Calculations on VWCP (R3m, No. 160) with PET-MAD-S 1.6 (machine-learned potential) yield a volume per atom of 12 A^3/atom.
Calculations on CaEu3Ni4 (P3m1, No. 156) with r²SCAN yield a volume per atom of 25 A^3/atom.
Calculations on Pb2Os(CN)6 (P-3, No. 147) with r2SCAN+rVV10 yield a volume per atom of 17 A^3/atom.
Calculations on B3 aluminum arsenide with GGA-PBE yield a volume per atom of 24 A^3/atom. When it is measured, the volume is 22.67 Å³/atom (diffraction).
Calculations on cesium tetrahydroborate (F-43m, No. 216) with r²SCAN yield a volume per atom of 16 A^3/atom.
Calculations on LiH5TeO6 (P1, No. 1) with r2SCAN+rVV10 yield a volume per atom of 9 A^3/atom.
With r²SCAN, we obtain for LuSbO4 (P2/c, No. 13) a volume per atom of 12 A^3/atom.
Calculations on Sc2MgGeSi (Cmmm) with GGA-PBE yield a volume per atom of 19 A^3/atom.
Calculations on LuCuAl (P-62m, No. 189) with r²SCAN yield a volume per atom of 18 A^3/atom.
Calculations on BaSi3 (P6_3/mmc, No. 194) with r²SCAN yield a volume per atom of 23 A^3/atom.
Calculations on SO3 (Cc) with r2SCAN+rVV10 yield a volume per atom of 13 A^3/atom. When SO3 (Pna21) is measured, the volume is 14.49 Å³/atom (diffraction).
With PET-OMAD-S+D3(BJ) (machine-learned potential), we obtain for cristobalite-type boron phosphate (ε_biax = +1.5% in the (100) plane) a volume per atom of 11 A^3/atom. When unstrained BPO4 (I-4) is measured, the volume is 10.38 Å³/atom (diffraction).
Calculations on rock-salt yttrium monoselenide (Fm-3m, No. 225) (ε_biax = +2% in the (001) plane) with PET-MAD-S 1.6 (machine-learned potential) yield a volume per atom of 25 A^3/atom. In experiments on unstrained YSe (Fm-3m), the volume is 23.19 Å³/atom (diffraction).
Calculations on rock-salt calcia with GGA-PBEsol yield a volume per atom of 14 A^3/atom. As measured, it has a volume of 13.92 Å³/atom (300 K, diffraction).
With GGA-PBE, we obtain for ordered SnTe0.75Se0.25 (Pm-3m, No. 221) a volume per atom of 32 A^3/atom.
Calculations on GaScInN3 (I4mm, No. 107) with PET-MAD-S 1.6 (machine-learned potential) yield a volume per atom of 11 A^3/atom.
Calculations on CsSbP2S6 (P2_1, No. 4) with r²SCAN yield a volume per atom of 28 A^3/atom.
With GGA-PBEsol, we obtain for HfCoP (Pnma, No. 62) a volume per atom of 13 A^3/atom.
Calculations on TiV2Ni4Pt3 (Cm, No. 8) with r²SCAN yield a volume per atom of 13 A^3/atom.
With GGA-PBEsol, we obtain for SrAg2Si2 (I4/mmm, No. 139) a volume per atom of 20 A^3/atom. Measurements on SrAg2Si2 (I4/mmm) find a volume of 20.11 Å³/atom (diffraction).
Calculations on osmium dioxide (P4_2/mnm, No. 136) with GGA-PBE yield a volume per atom of 11 A^3/atom. As measured, OsO2 (P42/mnm) has a volume of 10.75 Å³/atom (diffraction).
Calculations on In2GaP3 (I-4m2, No. 119) with GGA-PBE yield a volume per atom of 25 A^3/atom.
Calculations on NaCl-type hafnium monocarbide (ε_biax = -1% in the (110) plane) with PET-OMat-S (machine-learned potential) yield a volume per atom of 12 A^3/atom.
With GGA-PBEsol, we obtain for ordered ScAs0.5P0.5 (P4/mmm, No. 123) a volume per atom of 19 A^3/atom.